Simulation summary

In experiments on unstrained O4SnW (β, P213), the optical gap is 2.91 eV (powder, microcubes). HSE06 gives orthorhombic O4SnW (+2.25% equibiaxial strain in (100)) (remark: doubtful: two programs disagree under PBEsol) a theoretical minimum vertical band gap of 2.555 eV.
Experimentally, O4VY (I41/amd) has a band gap of 3.8 eV. PBEsol+U gives wakefieldite (O4VY) a theoretical minimum vertical band gap of 2.990 eV.
WC predicts that CsK2TlCl4 (cesium potassium thallium chloride) (P2/m) (+1% equibiaxial strain in (010)) has a theoretical minimum vertical band gap of 4.119 eV.
Experimentally, N2 (Pa-3) has an optical gap of 8.5 eV (film, 6 K, VUV absorption). r2SCAN+D3(BJ) gives N (R-3c) (remark: doubtful: the pseudopotential, basis or grid may have caused an error) a theoretical minimum vertical band gap of 7.720 eV.